- NbNi intermetallic [P4/mmm, no. 123]: hybrid DFT (HSE06) density of states within about 0.2 eV of the Fermi energy 0.568 states/eV per atom, average band velocity magnitude at E<sub>F</sub> 7.482 10⁵ m/s
- FeCo<sub>3</sub>Zn<sub>4</sub> intermetallic [P4/mmm, no. 123]: OFR2 density of states within about 0.2 eV of the Fermi energy 0.564 states/eV per atom, spin polarization around the Fermi energy -51.16 %, maximum spin magnetic moment on a single atom 2.475 μB
- Y<sub>2</sub>CuGe (yttrium copper germanide) [Amm2, no. 38]: hybrid DFT (HSE06) density of states within about 0.2 eV of the Fermi energy 0.504 states/eV per atom, average band velocity magnitude at E<sub>F</sub> 3.201 10⁵ m/s, shear modulus (VRH average) 50.97 GPa, E<sub>Hill</sub> 124.6 GPa, Poisson's ratio (Hill) 0.222, v<sub>L</sub> (polycrystal) 4.997 km/s
- MnCo intermetallic [Pmma, no. 51]: mBEEF density of states within about 0.2 eV of the Fermi energy 0.760 states/eV per atom, average band velocity magnitude at E<sub>F</sub> 3.364 10⁵ m/s
- Sr2ZrIrO6 [C2/m, monoclinic]: DFT (r2SCAN) density of states within about 0.2 eV of the Fermi energy 0.343 states/eV per atom, shear modulus (VRH average) 50.81 GPa, E<sub>Hill</sub> 139.3 GPa, maximum spin magnetic moment on a single atom 0.524 μB, Poisson's ratio (Hill) 0.371, v<sub>L</sub> (polycrystal) 5.920 km/s
- SrMgCd5 [I-4m2]: DFT (r2SCAN) density of states within about 0.2 eV of the Fermi energy 0.298 states/eV per atom
- Ga<sub>5</sub>PBi<sub>2</sub>Sb<sub>2</sub> [R3m, no. 160]: r²SCAN+rVV10+SOC density of states within about 0.2 eV of the Fermi energy 0.060 states/eV per atom
- VMnCoPt intermetallic [Pmmm, no. 47]: mBEEF (remark: doubtful) density of states within about 0.2 eV of the Fermi energy 0.499 states/eV per atom, average band velocity magnitude at E<sub>F</sub> 4.068 10⁵ m/s, spin polarization around the Fermi energy -67.13 %, maximum spin magnetic moment on a single atom 3.213 μB
- CsTlRuBr<sub>6</sub> (cesium thallium ruthenium bromide) [F-43m, no. 216]: TM density of states within about 0.2 eV of the Fermi energy 0.694 states/eV per atom, spin polarization around the Fermi energy -100 %, maximum spin magnetic moment on a single atom 1.391 μB
- TiMoInC (titanium molybdenum indium carbide) [P6<sub>3</sub>mc, no. 186]: TM density of states within about 0.2 eV of the Fermi energy 0.404 states/eV per atom
- L12 CrPt<sub>3</sub>: DFT (r2SCAN) density of states within about 0.2 eV of the Fermi energy 1.220 states/eV per atom, average band velocity magnitude at E<sub>F</sub> 3.386 10⁵ m/s, spin polarization around the Fermi energy 50.63 %, maximum spin magnetic moment on a single atom 3.178 μB [experiment: ordered moment 2.88 μB (for Cr, polarized neutron diffraction)]
- ZrAuIn intermetallic, (10-10) slab, about 12 Å thick (on the ordered crystal's own axes), with Cu for the outermost Au: DFT (PBEsol) density of states within about 0.2 eV of the Fermi energy 0.652 states/eV per atom, spin polarization around the Fermi energy 0.00 %, maximum spin magnetic moment on a single atom 0.433 μB
- Y<sub>4</sub>ScS<sub>4</sub> (yttrium scandium sulfide) [I4/m, no. 87], (101) surface, 9.1 Å film: vdW-DF-cx density of states within about 0.2 eV of the Fermi energy 0.717 states/eV per atom
- Ag3AuSe2 [R32], -2% uniaxial strain along [11-20]: optB86b-vdW density of states within about 0.2 eV of the Fermi energy 0.069 states/eV per atom
- NbSn<sub>2</sub>S<sub>6</sub> (niobium tin sulfide) [C2/m, no. 12], +3% uniaxial strain along [001]: N12-SX density of states within about 0.2 eV of the Fermi energy 0.107 states/eV per atom
- FeNi<sub>6</sub> intermetallic [R-3, no. 148]: r²SCAN+SOC density of states within about 0.2 eV of the Fermi energy 1.024 states/eV per atom, maximum spin magnetic moment on a single atom 3.106 μB, largest orbital moment magnitude on any atom 0.049 μB